{"compound": "Bi4Ge3O12(110) [I-43d]/LaAlO3(11-20) [R-3c]", "method": "r2SCAN+rVV10 with HSE06 band edges", "VBO (film relative to the substrate) [eV]": -0.92}
{"compound": "K3HCl2", "space_group": "P-3m1", "method": "r2SCAN+rVV10", "average electron effective mass [m0]": 0.49}
{"compound": "Cd4Te2SeS", "space_group": "I-42m", "system": "F on Se's site", "method": "r2SCAN+rVV10 with HSE06 band edges", "transition level (+1/-1) above Ev [eV]": 1.24, "transition level (+1/-1) below Ec [eV]": 0.14}
{"compound": "B1 MgSe", "system": "pH: 7", "method": "a Pourbaix diagram (r2SCAN, with tabulated energies of ions and oxides)", "Pourbaix decomposition energy at pH 7 and 1.23 V [eV/atom]": 3.52, "fraction of atoms, not counting oxygen and hydrogen, that pass into solution or the gas phase at pH 7 and a potential of 1.23 V [%]": 100, "volume of oxygen-bearing solid decomposition products relative to the original volume at 1.23 V and pH 7": 0.0}
{"compound": "K2AgYBr6", "space_group": "P21/c", "method": "r2SCAN+rVV10", "DOS-weighted average of E − E_VBM over occupied Br 4p states [eV]": -1.82}
{"compound": "LiYTi2O6", "space_group": "R3", "method": "HSE06+BSE", "Eb^exc of the direct-exciton ground state [eV]": 0.664, "spectral position of the lowest-energy bright exciton [eV]": 4.306, "refractive index at λ = 589 nm from the Bethe–Salpeter equation": 2.392}
{"compound": "SrAg2GeS4", "space_group": "I222", "method": "DFT (r2SCAN)", "ΔE_hull [meV/atom]": 0.0, "atomization energy per atom [eV/atom]": 3.79, "mass density [g/cm³]": 4.63, "measured": "SrAg2GeS4 (tetragonal, I-42m): density 4.688 g/cm³ (calculated from X-ray cell)"}
{"compound": "La2YZn2Ga2", "space_group": "R-3m", "method": "DFT (r2SCAN)", "Bader volume averaged over La sites [Å3]": 26.4, "Bader volume averaged over Y sites [Å3]": 16.9, "Bader volume averaged over Zn sites [Å3]": 20.4, "Bader volume averaged over Ga sites [Å3]": 23.7}
{"compound": "LaP3O9·3H2O", "space_group": "P-6", "method": "DFT (r2SCAN)", "elastic constant C11 [GPa]": 63.6, "elastic constant C12 [GPa]": 8.8, "elastic constant C13 [GPa]": 40.7, "elastic constant C33 [GPa]": 145, "elastic constant C44 [GPa]": 15.6}
{"compound": "wolframite InTaO4", "space_group": "P2/c", "method": "r2SCANh", "calculated Eg [eV]": 5.18}
{"compound": "La5Cu2In", "space_group": "I4/mcm", "method": "DFT (r2SCAN)", "magnetisation μ0M [T]": 0.037, "spin polarization at the Fermi level [%]": 0.0}
{"compound": "CsCaUCl6", "space_group": "P-31c", "method": "r2SCAN+U", "ΔE_hull [meV/atom]": 41, "mass density [g/cm³]": 3.02}
{"compound": "Y4NiAl", "space_group": "F-43m", "method": "DFT (r2SCAN)", "remark": "metallic, and in good metals electrons carry most of the heat", "Pugh's ratio B/G": 2.26, "longitudinal sound velocity [km s⁻¹]": 4.48, "vt [km s⁻¹]": 2.36, "average elastic wave velocity vm [km s⁻¹]": 2.64, "Debye temperature θD [K]": 268, "amorphous limit of the lattice thermal conductivity [W m-1 K-1]": 0.60}
{"compound": "ordered Sb2Se0.5Te2.5", "space_group": "Imm2", "system": "(010) surface, 12.3 Å thick layer", "method": "DFT (PBEsol)", "remark": "doubtful: the cells may differ in a second way, such as a distortion that only some of them made, so their differences needn't come from the stated change", "surface energy per unit area [J m⁻²]": 0.07}
{"compound": "rutile CoF2", "method": "PBE0", "elastic stiffness coefficient c33 [GPa]": 202, "elastic stiffness coefficient c44 [GPa]": 39.8, "elastic stiffness coefficient c66 [GPa]": 86.7}
{"compound": "Mn2FeAs", "space_group": "F-43m", "system": "(110) surface, 8.0 Å film", "method": "PBEsol+DMFT", "maximum dynamically screened moment of a d shell in the paramagnetic state [μ_B]": 3.336, "highest instantaneous on-site magnetic moment of the d electrons [μ_B]": 3.533}
{"compound": "La6AsO12", "space_group": "R-3", "method": "DFT (r2SCAN)", "d ln M/d ln V": 0.22, "hydrostatic bulk modulus [GPa]": 123}
{"compound": "La2RuPt3Ge4", "space_group": "P-4m2", "method": "DFT (r2SCAN)", "NN Pt–Ge separation [Å]": 2.52, "NN Ru–Ge separation [Å]": 2.52, "NN La–Pt separation [Å]": 3.28}
{"compound": "Zn3PI3", "space_group": "Pm", "method": "DFT (r2SCAN)", "mean first-shell distance at the Zn site [Å]": 2.306}
{"compound": "WRh5Ga4", "space_group": "P4/mmm", "method": "DFT (r2SCAN)", "ρλ product along the least favorable axis [×10⁻¹⁶ Ω m²]": 16.5}
{"compound": "ordered SrGa0.5Al3.5", "space_group": "P-4m2", "method": "SevenNet-0 (machine-learned potential)", "minimum optical phonon frequency ω_min at the Γ point (imaginary modes negative) [cm⁻¹]": 38.51}
{"compound": "Li3VO4·6H2O", "space_group": "R3", "method": "r2SCAN shifted to the HSE06 gap", "no(589 nm)": 1.62, "refractive index along the c axis at 589 nm": 1.63}
{"compound": "Rb2NpPuSe4", "space_group": "P2/m", "method": "hybrid DFT (HSE06)", "calculated smallest valence-to-conduction band separation at the same k-point [eV]": 1.60}
{"compound": "Sr3Mg5Zn6", "space_group": "Immm", "method": "DFT (r2SCAN)", "DOS at EF [per eV per atom]": 0.43}